Calculated properties

La3MnFeS7 (space group P63) by DFT-r2SCAN -> atomic volume 22.9 Å³/atom
Ca4LiB3N6 (space group Im-3m, cubic) by DFT-PBEsol -> atomic volume 12.5 Å³/atom; vs measured: volume 12.86 Å³/atom (diffraction)
AgSi2As3 (space group Cc) by HSE06+D3 -> atomic volume 21.3 Å³/atom
CsAsSe3 (space group P21, monoclinic) by r2SCAN+rVV10 -> atomic volume 33.3 Å³/atom